Researchers measured Cu3B2O6 (P-1, Z = 2, diffraction) and found that its unit cell volume is 225.5 Å³, or 10.25 Å³ per atom.

When MnB2H8 (I41/acd, 88 atoms per cell, 295 K, diffraction) is measured, the unit cell volume is 748.9 Å³, or 8.51 Å³ per atom.

When Eu5Cd2Sb5F (Cmcm, Z = 4, 120 K, diffraction) is measured, the unit cell volume is 1509 Å³, or 29.02 Å³ per atom.

Researchers measured PrMnSi2 (Cmcm, Z = 4, powder X-ray diffraction) and found that its unit cell volume is 289.4 Å³, or 18.09 Å³ per atom.